Computed values

## Sc3Zn4In2 intermetallic [C2/m]
r2SCAN meta-GGA results
energy above hull: 17 meV/atom
cohesive energy: 2.97 eV/atom
states at Fermi level: 0.55 per eV per atom
unenhanced Sommerfeld coefficient: 11.70 mJ/(mol K²)
density: 6.02 g/cm³

## Fe3GaAl2 intermetallic [P4/mmm], (001) in-plane biaxial strain of -1.2%
PBEsol+DMFT results
electronic heat capacity coefficient γ: 34.656 mJ/(mol K²)

## InGeNbO6 [P42nm]
r2SCAN meta-GGA results
vibrational entropy (50 K): 7.2 J/(mol K)
vibrational entropy (100 K): 32.4 J/(mol K)
vibrational entropy (200 K): 96.3 J/(mol K)
vibrational entropy (298 K): 155.7 J/(mol K)
vibrational entropy (600 K): 287.1 J/(mol K)
vibrational entropy (1000 K): 396.0 J/(mol K)

## calcium copper zinc arsenide (Ca2CuZn2As3) [P6_3/mmc]
r2SCAN meta-GGA results
vibrational entropy (50 K): 28.0 J/(mol K)
vibrational entropy (100 K): 96.0 J/(mol K)
vibrational entropy (200 K): 207.2 J/(mol K)
vibrational entropy (298 K): 280.8 J/(mol K)
vibrational entropy (600 K): 416.8 J/(mol K)
vibrational entropy (1000 K): 517.6 J/(mol K)

## Sc12MgIn3 intermetallic [P4/mmm]
r2SCAN meta-GGA results
energy above hull: 29 meV/atom
cohesive energy: 3.84 eV/atom
states at Fermi level: 0.73 per eV per atom
unenhanced Sommerfeld coefficient: 27.7 mJ/(mol K²)
density: 4.02 g/cm³

## neodymium platinum antimonide (NdPtSb) [P6_3mc]
r2SCAN meta-GGA results
remark: 4f levels left out
energy above hull: 38 meV/atom
states at Fermi level: 0.25 per eV per atom
unenhanced Sommerfeld coefficient: 1.74 mJ/(mol K²)
density: 10.46 g/cm³
formation energy with spin-orbit coupling: -1.242 eV/atom

## hexagonal Ni3In, uniaxially strained by -2.4% along [1-100], zero transverse strain
PBEsol+DMFT results
electronic heat capacity coefficient γ: 24.772 mJ/(mol K²)
measured: Ni3In (P63/mmc): Sommerfeld coefficient 51.6 mJ/(mol K²) (with the phonons' share taken from Ni₃Sn, at a low temperature, from the heat capacity, on a sintered polycrystal)

## V2CrFe [P4/mmm]
r2SCAN meta-GGA results
energy above hull: 0.0 meV/atom
cohesive energy: 4.45 eV/atom
states at Fermi level: 0.55 per eV per atom
unenhanced Sommerfeld coefficient: 5.24 mJ/(mol K²)
density: 6.87 g/cm³